Computed values

We ran r2SCAN+U on Ba2Co(OH)6 (P2_1/c) and found that its maximum phonon frequency is 3735 cm^-1, its highest Γ-point LO phonon wavenumber is 3735 cm^-1, its mean vibrational frequency is 814 cm^-1, its Debye temperature from the mean phonon frequency is 1561 K, its largest phonon band gap is 2728 cm^-1 and its zero-point energy is 151.3 meV/atom.
When FeSi (110) (P2_13) grown on ZnSe (110) (F-43m) is calculated with r2SCAN+rVV10, the W_sep is 1.24 J m-2, the minimum atom–atom distance between film and substrate is 2.27 angstrom and the interface dipole is 0.249 eV.
When Al3BC3 (P6_3cm) is calculated with r2SCAN meta-GGA, the V/N is 11 Å3/atom.
We ran r2SCAN+rVV10 on C28H28Br2Cd2N4O10 (P-1) and found that its distance between the nearest hydrogen and oxygen atoms is 0.98 angstrom, its distance between the nearest hydrogen and carbon atoms is 1.08 angstrom, its distance between the nearest carbon and oxygen atoms is 1.25 angstrom, its distance between the nearest nitrogen and carbon atoms is 1.33 angstrom, its first-neighbor distance r(C–C) is 1.36 angstrom and its distance between the nearest carbon and bromine atoms is 1.91 angstrom.
We ran GGA-PBEsol on CoNi3Fe2 (P2/m) and found that its V/N is 11 Å3/atom.
When normal spinel cobalt gallate (temperature: 300, mass of: Ga, mass: 52.0) is calculated with Boltzmann equation in the hybrid HSE06, with Ga's mass set to 52 (remark: without scattering by spins), the κ_ph,b (300 K, HSE06 BTE, modified mass for one atomic species) is 24.59 W/m-K and the lattice thermal conductivity along the c axis at room temperature (BTE, HSE06) with the atomic mass of one element altered is 24.59 W/m-K.
When Zr2Al5Si (Pbam) is calculated with r2SCAN meta-GGA, the Bader volume averaged over Zr sites is 15.8 Å^3, the Bader volume averaged over Al sites is 16.2 Å^3 and the Bader volume averaged over Si sites is 21.9 Å^3.
We ran r2SCAN meta-GGA on UCo4B4 (P4_2/nmc) and found that its reflectance at 450 nm is 51 %, its reflectance at 550 nm is 54 %, its reflectance at 633 nm is 57 % and its reflectance at 650 nm is 57 %.
We ran r2SCAN meta-GGA on Tb2O2S (P-3m1) (at 600 K) and found that its lattice thermal conductivity (κ_l) along [100] is 8.1 W/m-K, its lattice thermal conductivity along [010] is 8.1 W/m-K and its κ_L along c is 5.5 W/m-K.
When Ni7Co (R-3m) (on the lattice of Mn7Co) is calculated with GGA-PBEsol, the elastic tensor component C44 is 24.62 GPa and the maximum local spin moment is 1.922 Bohr magnetons.
We ran r2SCAN+U on La2ZnCoO6 (R-3) and found that its Bader volume averaged over La sites is 17.2 Å^3, its Bader volume averaged over Zn sites is 7.8 Å^3, its Bader volume averaged over Co sites is 6.5 Å^3 and its Bader volume averaged over O sites is 11.2 Å^3.
When an O(i) center in Sr3W2O9 (C2/c) is calculated with r2SCAN with HSE06 band edges, the zero-phonon transition energy for hole capture by the q = -1 defect is 2.22 eV and the relaxation energy E_rel (hole capture, initial charge -1) is 1.77 eV.
When Ca4N2ClI (R-3m) is calculated with r2SCAN meta-GGA, the ε_s is 13.
We ran r2SCAN+rVV10 on Tl3InF4 (I4mm) and found that its V/N is 20 Å3/atom.
We ran r2SCAN+rVV10 on Nb2O5 (100) (C2/c) grown on GdAlO3 (001) (Pnma) and found that its W_sep is 1.28 J m-2, its minimum atom–atom distance between film and substrate is 1.99 angstrom and its interface dipole is 0.854 eV.
We ran AM05 on face-centered cubic gold (+1% uniaxial strain along [110]) and found that its D(E) averaged from about 0.2 eV below to about 0.2 eV above E_F is 0.283 states/eV per atom, its average Fermi velocity is 13.40 10⁵ m/s, its direction-averaged Drude plasma frequency is 8.962 eV, its directionally averaged resistivity–mean free path product is 8.338 10⁻¹⁶ Ω m², its strain energy E_s is 0.332 meV/atom and its uniaxial tensile stress (negative in compression) is 0.706 GPa. Experiment gives unstrained Au (Fm-3m) a plasma energy of 9.03 eV (Drude fit by eye to infrared optical constants).
We ran r2SCAN+rVV10 on Zn (0001)/LiCl (001) (remark: this method failed a lab check: a work of adhesion's change between two substrates) and found that its W_sep is 0.28 J m-2, its work of adhesion (limited to the metal's work of cohesion) is 0.28 J m-2 and its contact angle is 121 deg.
When NdCo2Si2 (I4/mmm) is calculated with r2SCAN meta-GGA, the absorptive part of the interband relative permittivity at 0.5 eV is 47, the absorptive part of the interband relative permittivity at 0.75 eV is 35, the absorptive part of the interband relative permittivity at 1 eV is 25, the absorptive part of the interband relative permittivity at 1.25 eV is 17, the absorptive part of the interband relative permittivity at 1.5 eV is 15 and the absorptive part of the interband relative permittivity at 2 eV is 12.
When Na2ScCl5 (Cmcm) is calculated with r2SCAN+rVV10, the electron m* (∥ a) is 1.6 m_e, the b-axis electron effective mass is 9.2 m_e and the electron effective mass along c is 25 m_e.
We ran MS0 on CaMn2Sb2 (P2_1/m) (remark: doubtful: it includes the strain energy of another functional's geometry) and found that its E_f is -0.3 eV/atom.
We ran r2SCAN meta-GGA on PdAu2Ga3 (Pmc21) and found that its CIE 1976 lightness is 86, its redness (a*) is -1, its CIELAB b* is 0.00 and its chroma C* is 1.
When hole-type charge carriers in strontium borophosphate (SrBPO5) (P3_121) is calculated with r2SCAN + SOC, the thermopower S with 1e+18 carriers/cm³ at room temperature is 643 uV/K, the thermopower S with 1e+19 carriers/cm³ at room temperature is 446 uV/K, the thermopower S with 1e+20 carriers/cm³ at room temperature is 256 uV/K and the thermopower S with 1e+21 carriers/cm³ at room temperature is 89 uV/K.
We ran GGA-PBEsol on Ga2BP3 (P3m1) and found that its wavenumber of the lowest-lying optical phonon at the Brillouin zone centre (negative if imaginary) is 74.08 cm^-1.
We ran mBEEF on Cd4IrAuIn2 (P-6m2) and found that its V/N is 21 Å3/atom.